First-principles data

Ca8Ge7MoO24 in P-1, #2 | r2SCANh | formation energy from the elements: -2.5 eV per atom
Sc2Te3 (scandium(III) telluride) in P-31c, #163 | r2SCAN+rVV10 shifted to the HSE06 gap | theoretical E_onset − E_g: 0.23 eV | optical absorption edge at 10 μm⁻¹ (direct transitions only): 1.74 eV | absorption coefficient at 589 nm from direct transitions: 26 per μm | photovoltaic efficiency limit of a 0.5 μm film from direct optical transitions: 23.7 %
Ba3PtZn3 in C2/m, #12 | DFT (r2SCAN) | formation energy from the elements: -0.4 eV per atom
tetragonal KGa3(110) with a hexagonal MoSe2(0001) overlayer | r2SCAN+rVV10 | interfacial work of separation: 0.39 J/m² | minimum distance across the interface d_min: 3.15 Å | interface dipole potential step ΔV: 1.39 eV
LaRhGe3 in I4mm, #107 | DFT (r2SCAN) | electron–phonon mass-enhancement parameter λ: 0.37 | percentage of the electron-phonon coupling constant λ from the three lowest branches: 24 % | SC transition temperature (Tc): 0.14 K | anisotropic superconducting transition temperature: 0.17 K | McMillan superconducting critical temperature: 0.17 K | superconducting transition temperature from the Allen–Dynes formula: 0.17 K; vs experiment: electron–phonon coupling constant = 0.34 (body-centred tetragonal, non-centrosymmetric, single crystal, by McMillan's formula, specific heat with McMillan inversion), superconducting temperature = 0.39 K (by heat capacity, on a single crystal)
BaMgIn in P4/nmm, #129 | DFT (r2SCAN) | volume: 34 Å³ per atom
LaMg3Bi3 in R-3, #148 | r2SCAN+rVV10 | shortest Mg–Bi bond length: 2.91 Å | shortest La–Bi bond length: 3.31 Å
Mg4PdAg2In in R-3m, #166 | DFT (r2SCAN) | formation energy from the elements: -0.3 eV per atom